crystal	space group	system	functional	remark	result	experiment
CaRh3Ge2	P6/mmm	-	DFT-PBEsol	without LO-TO splitting	top zone-centre optical mode 292 cm-1	-
Ni4IrW	F-43m	-	MACE-MPA-0 (machine-learned potential)	-	mean atomic volume 12 Å³ per atom	-
(10-10)-oriented Mg2La surface	P6_3/mmc	top layer La2Mg, then 2 Mg	DFT (r2SCAN)	-	shift of the outer La atoms toward the vacuum, relative to the slab midplane -0.24 Å; shift of the outer Mg atoms toward the vacuum, relative to the slab midplane -0.08 Å	-
NaN2H6Br	C2/c	-	r2SCAN+rVV10	-	average electron effective mass 0.44 m_0	-
apatite-type Sr10P6O24S	-	-	DFT (r2SCAN)	-	mean atomic volume 15 Å³ per atom	volume = 14.65 Å³/atom (diffraction)
Bi2O3 (bismuth trioxide)	P2_1/c	H interstitial defect, defect formation energy minimized over growth conditions	r2SCAN with HSE06 band edges	-	E_form (EF at midgap) 0.42 eV	-
amorphous hafnium barium silicon lanthanum oxynitride (Hf0.5Ba0.24Si0.18La0.08O0.824N0.597)	-	-	r2SCAN+rVV10	a learned potential made the glass	harmonic specific heat at 500 K 0.335 J g⁻¹ K⁻¹; harmonic specific heat at 600 K 0.347 J g⁻¹ K⁻¹	-
Rb2Pt(CN)4 (rubidium tetracyanoplatinate(II))	Imma	P substituting for N, Wyckoff site 8g, x = 0.25, y = 0.53, z = 0.25	r2SCAN with HSE06 band edges	-	number of unpaired electrons in the +1 charge state 1; number of unpaired electrons in the 0 charge state 0.00	-
AuLaO	P4/nmm	-	HSE06 + spin-orbit coupling	-	intrinsic thermopower at 300 K with a scattering rate proportional to the density of states -247 μV K⁻¹; intrinsic thermopower at 600 K with a scattering rate proportional to the density of states -233 μV K⁻¹; intrinsic thermopower at 900 K with a scattering rate proportional to the density of states -217 μV K⁻¹	-
InCu2AuCo2	P3m1	at p = 16 GPa	r2SCAN-L	-	density of states within about 0.2 eV of the Fermi energy 0.714 states/eV per atom; spin polarization near the Fermi level -46.58 %; largest single-site spin moment (m_max) 1.098 Bohr magnetons	-
(010)-oriented orthorhombic perovskite strontium plumbate surface	-	top layer O, then Pb and, on the other side, top layer SrO, then O	DFT (r2SCAN)	-	average surface formation energy 1.05 J m⁻²; bulk CBM minus lowest unoccupied surface-state energy 0.39 eV; half the trace of the mean surface stress tensor (tensile positive) 1.0 N/m	-
tantalum dioxide (100) on top of platinum dioxide (100)	-	-	r2SCAN+rVV10	this method failed a lab check: work of separation	ideal work of separation 3.31 J m⁻²	-
Li2Lu2Pd2SiGe	R3m	2 + 2 superlattice	DFT-PBEsol	-	mean atomic volume 16 Å³ per atom	-
AgNi9V2	P4/mmm	-	DFT (r2SCAN)	-	⟨q_Bader⟩(V) 1.16 e; ⟨q_Bader⟩(Ni) -0.24 e; ⟨q_Bader⟩(Ag) -0.17 e	-
Ni7ZnAs2	I4/mmm	Ni migration by the vacancy mechanism, path: the easiest	r2SCAN on a learned potential's paths	-	diffusion barrier 0.84 eV	-
Be2GeSiAs4	I-4	-	DFT (r2SCAN)	-	n-type DOS effective mass 0.33 m_0; conduction-band effective DOS at 300 K 4.7e+18 cm^-3; splitting between the lowest and second-lowest conduction bands 0.47 eV; hole effective mass mh* 0.34 m_0; density of states effective mass of holes 0.94 m_0; effective density of states for holes at T = 300 K 2.3e+19 cm^-3	-
perovskite cadmium titanium oxide	Pnma	uniaxial strain ε = -1.6% along [001]	hybrid DFT (HSE06)	-	theoretical bandgap energy 3.7 eV	unstrained CdTiO3 (Pnma): band gap = 2.8 eV (powder, diffuse reflectance)
(20-1)-oriented HfCu2Te3 surface	C2/m	top layer Te, then Te and Hf, from the bulk band edges	hybrid DFT (HSE06)	-	CBM depth below vacuum 4.2 eV	-
AuRb4Br7	C2/m	-	r2SCAN+rVV10	-	interband imaginary permittivity ε″ at 3 eV 0.26; interband imaginary permittivity ε″ at 5 eV 0.32	-
α-vanadium oxysulfate	-	-	r2SCAN+U+rVV10	-	dNN(S–O) 1.48 Å; dNN(V–O) 1.60 Å	-
Pd8LaCa3	R3m	-	DFT (r2SCAN)	-	maximum ρλ over the transport axes 21.4 ×10⁻¹⁶ Ω m²	-
chalcopyrite CuBSe2	I-42d	-	DFT (r2SCAN)	-	root mean square atomic displacement (Cu, ∥ c, 298 K) 0.106 Å; rms displacement of Cu perpendicular to c at 298 K 0.102 Å; root mean square atomic displacement (B, ∥ c, 298 K) 0.081 Å; rms displacement of B perpendicular to c at 298 K 0.082 Å; root mean square atomic displacement (Se, ∥ c, 298 K) 0.077 Å; rms displacement of Se perpendicular to c at 298 K 0.073 Å	-
NaV2O5	Pmmn	-	PBE+U	-	local spin moment on V 0.40 Bohr magnetons	-
orthorhombic cesium lead tribromide	Pnma	biaxial ε∥ = -0.5%, (010) plane	r2SCAN+rVV10	-	orientationally averaged effective hole mass (harmonic average) 1.515 m_0	unstrained CsPbBr3 (Pnma): hole mass = 0.26 m_e (angle-resolved photoelectron spectroscopy)
Fr2GeB4O9	C2	-	DFT (r2SCAN)	-	mean atomic volume 15 Å³ per atom	-
GaAuHf	P-6m2	-	DFT (r2SCAN)	-	ωp (E ∥ a) 2.6 eV; ħω_p,c 2.1 eV	-
ReCrPbO6	P312	-	hybrid DFT (HSE06)	-	theoretical minimum direct energy gap 1.90 eV; theoretical Eg^SOC 1.61 eV	-
AcCl3 (actinium trichloride)	P6_3/m	absolute temperature 600 K	r2SCAN+rVV10	-	cutoff frequency for 50% of the phonon heat transport 38 cm-1; cutoff frequency for 90% of the phonon heat transport 86 cm-1	-
wurtzite-stannite HgCu2GeS4	Pmn2_1	La substituting for Hg	hybrid DFT (HSE06)	-	(1+/0) donor level above the valence band 1.18 eV; (1+/0) donor level below the conduction band 0.01 eV	-
PtAlO4	Cmmm	-	OFR2	-	density of states within about 0.4 eV of the Fermi energy 0.399 states/eV per atom	-
Al2VTi3	Cmmm	-	DFT (r2SCAN)	-	Curie temperature 309 K; MFA critical temperature Tc 397 K; paramagnetic Curie temperature θp 397 K; spin-wave bandwidth 377 meV	-
In2ZnAg2S5	Cm	-	HSE06 + spin-orbit coupling	-	intrinsic thermopower at 900 K with a scattering rate proportional to the density of states -691 μV K⁻¹	-